| Crystal | Space group | Case | experimental value | Functional | Remark | Result |
|---|---|---|---|---|---|---|
| BaSrMgSe3 | Pnma | at 600 K | - | r2SCAN+rVV10 | - | frequency at 50% cumulative lattice thermal conductivity for 100 nm grains 47 1/cm; frequency at 90% cumulative lattice thermal conductivity for 100 nm grains 109 1/cm |
| SrLa2ZrO6 | R3 | - | - | r2SCAN | signs depend on the cell's orientation | optical-phonon contribution to the Pockels tensor element r13 -2.80 pm/V; optical-phonon contribution to the Pockels tensor element r11 -1.83 pm/V; optical-phonon contribution to the Pockels tensor element r51 -0.89 pm/V; optical-phonon contribution to the Pockels tensor element r22 -0.68 pm/V; optical-phonon contribution to the Pockels tensor element r33 -0.33 pm/V; optical-phonon contribution to the Pockels tensor element r41 -0.01 pm/V |
| ScPdSi | P63/mmc | on the lattice of LaPdSi | - | N12 | - | DOS within ~0.2 eV of EF 0.890 states/eV per atom |
| Pt3Te2 | R32 | - | - | PBEsol+SOC | - | ħΩ_p 3.5 eV; ⟨v_F²⟩^(1/2) 0.54 ×10⁶ m/s; Allen–Dynes logarithmically averaged phonon energy 11 meV; ħω̄_2 14 meV; λ⟨ω²⟩ 46 meV²; phonon energy at which the cumulative electron-phonon coupling λ(ω) reaches half its total 11 meV |
| huanzalaite (magnesium tungstate) | - | - | bulk modulus = 160 GPa (wolframite, powder, high-pressure x-ray diffraction) | rVV10 | - | bulk elastic modulus 141 GPa |
| In2Te | P4/nmm | (110) surface | - | r2SCAN+rVV10 | - | γ_surf 0.36 J/m^2 |
| Ca2CrTaO6 | I4/m | - | - | r2SCAN+U | - | splitting between the top valence band and the next same-spin band 0.24 eV |
| Cd3Hg3SeTe5 | Cm | S substituting for Te (site 4 of 5), 10% S | - | r2SCAN | - | theoretical E_gap (HOMO-LUMO) 0.064 eV |
| Sr3LaRhO6 | R-3c | (10-11) surface, ending in half a plane of Rh over O | - | r2SCAN | - | surface LUMO depth below the bulk conduction band minimum 1.56 eV; isotropic part of the surface stress tensor (positive for tension) -0.3 N/m |
| Li3Ho2ErSe6 | C2/m | - | - | r2SCAN | - | Er–Se nearest-neighbor distance 2.83 Å; Li–Se nearest-neighbor distance 2.83 Å; Ho–Se nearest-neighbor distance 2.84 Å |
| Na2CePa2Se6 | C2/m | - | - | r2SCAN+rVV10 | - | E_form -1.66 eV per atom |
| Rb2Cu2US4 | C2/m | - | - | HSE06 | - | theoretical VBM–CBM gap 2.16 eV |